Crystal  Symmetry  System  Theory  Remark  Result  experimental value
chalcopyrite AgGaTe2  -  -  ensemble Monte Carlo (on r2SCAN's valleys corrected by HSE06)  -  fall of the electrons' velocity between the field of its maximum and twice that field 35 %; maximum drift velocity of electrons 1.53 10⁷ cm/s; field at which electrons reach 90% of their maximum velocity 4.8 kV/cm; electron mobility along the field by Monte Carlo 3400 cm²/(V s); field at the electrons' peak velocity 6.5 kV/cm; mean energy of electrons at 20 kV/cm 0.465 eV  -
Tl2CoNp3O12  #12  -  DFT (r2SCAN)  -  magnetic moment 0.00 μB per atom  -
WNi2Rh3  #65  -  DFT (r2SCAN)  -  wavelength (dip in reflectance) 490 nm; reflectance (dip in reflectance) 65 %  -
InAlAs2(001)–Re2P interface  -  -  r2SCAN with HSE06 band edges  this method failed its lab check  electron barrier 0.24 eV; hole barrier 1.12 eV  -
Sr2SiS4  #11  -  DFT (r2SCAN)  -  energy above hull 0.0 meV/atom; cohesive energy 4.69 eV/atom; density 3.19 g/cm³  density 3.23 g/cm³ (monoclinic, X-ray density)
cinnabar-type HgSe  -  Se monovacancy  hybrid DFT (HSE06)  further charges may be stable  transition level above valence band (+2/0) 0.70 eV; transition level below conduction band (+2/0) 0.73 eV  -
Na2TiF6  #150  -  hybrid DFT (HSE06)  -  volume 14.2 Å³ per atom  Na2TiF6 (P-3m1): volume 13.93 Å³/atom (diffraction)
Ta6RhSb  #200  -  DFT (r2SCAN)  -  mean Bader charge (Ta) 0.47 e; mean Bader charge (Rh) -1.63 e; mean Bader charge (Sb) -1.19 e  -
α-CrPO4  -  -  r2SCAN+U  -  isochoric specific heat at 298 K 0.636 J/(g K)  -
KNa2GaO3  Pnma  at 300 K  DFT (r2SCAN)  -  frequency below which heat is carried (50%) 50 cm-1; frequency below which heat is carried (90%) 267 cm-1  -
Mg2Hg2S3Se  #160  -3% equibiaxial strain in (11-20), other strain components zero  MACE-MPA-0 (machine-learned potential)  -  lowest optical phonon at the zone centre (negative if imaginary) 15.12 cm⁻¹  -
Sr3CaIrO6  #167  -  r2SCAN shifted to the HSE06 gap  -  refractive index at 589 nm (across c) 1.25; refractive index at 589 nm (along c) 1.49  -
Co2Pd4As3  Amm2  -  DFT (r2SCAN)  -  magnetic moment 0.00 μB per atom  -
Mg4B6O13  #217  -  r2SCAN + spin-orbit coupling  -  valence spin splitting 0.00 meV; conduction spin splitting 0.00 meV  -
GdMgPd  P-62m  -  DFT (r2SCAN)  metallic, and in good metals electrons carry most of the heat  bulk over shear modulus 3.28; longitudinal sound speed 3.78 km/s; transverse sound speed 1.76 km/s; mean sound speed 1.98 km/s; Debye temperature 210 K; minimum lattice thermal conductivity 0.52 W/(m K)  -
stannite Cu2HgGeS4  -  -  DFT (r2SCAN)  -  volume 19.9 Å³ per atom  volume 19.84 Å³/atom (diffraction)
Pd4In3  R-3  -  DFT (r2SCAN)  -  elastic constant (C15) 20.0 GPa  -
VS2  #187  -  r2SCAN+rVV10  -  electron mass (in the ab plane) 1.2 m_e  -
La12RuIr6  R-3  193Ir Mössbauer spectrum  DFT (r2SCAN)  -  isomer shift against Ir metal (Ir) 3.16 mm/s  -
Ba6PdIn  #12  -  r2SCAN+rVV10  -  volume 53.5 Å³ per atom  -
Ca2MnTaO6  #11  -  r2SCAN+U and HSE06  -  strongest infrared line 579 cm-1; strongest infrared line's intensity 1123 km/mol; total infrared intensity 11753 km/mol; highest polar longitudinal frequency 781 cm-1  -
ScGa5Al  #123  -  DFT (r2SCAN)  -  reflectance (450 nm) 65 %; reflectance (550 nm) 71 %; reflectance (633 nm) 75 %; reflectance (650 nm) 76 %  -
Y4PtZn  #216  -  DFT (r2SCAN)  -  interband ε2 (3 eV) 7.4; interband ε2 (5 eV) 8.4  -
HfH2SeS  #12  -  vdW-DF-cx  -  hole mass (harmonic mean over directions) 0.274 m_e; highest zone-centre vibration of the computed cell 4161 cm⁻¹  -
Re2MnB  Cmcm  -  DFT (PBEsol)  -  density 16.08 g/cm³; states at Fermi level 0.70 per eV per atom  -
BaCaPa2O7  #119  -  DFT (r2SCAN)  -  energy above hull 98 meV/atom; cohesive energy 6.97 eV/atom; density 6.43 g/cm³; formation energy with spin-orbit coupling -3.650 eV/atom  -
V(110) on La2O3(0001) (A-type sesquioxide structure)  -  -  r2SCAN+rVV10  this method failed a lab check: a work of adhesion's change between two substrates  work of separation 1.99 J/m²; work of adhesion (at most twice the metal's surface energy) 1.99 J/m²; contact angle 109 degrees  -
AlB2-type VB2  P6/mmm  -  r2SCAN+rVV10  -  formation energy -0.79 eV per atom  formation enthalpy -203.9 kJ/mol (hexagonal)
TiTa5Nb4  C2/m  -  DFT (r2SCAN)  -  states at the Fermi level 1.42 per eV per atom  -
InAlP2(001)–Y3Ge5 interface  -  -  r2SCAN with HSE06 band edges  this method failed a lab check: a barrier's change between two contacts on one III–V crystal; this method failed a lab check: a barrier's change between two nitrides or other such compounds on Si or Ge  electron barrier 1.16 eV; hole barrier 1.07 eV  -
GaNb3(PO4)6  #146  -  DFT (r2SCAN)  -  mean phonon frequency (Ga) 228 cm-1; mean phonon frequency (Nb) 273 cm-1; mean phonon frequency (P) 649 cm-1; mean phonon frequency (O) 512 cm-1  -
CoAl2O4 spinel  -  -  a learned potential, Reuss's bound at 300 K, on a structure that the potential relaxed and DFT didn't  -  Reuss bulk modulus at 300 K by a learned potential 210.4 GPa  -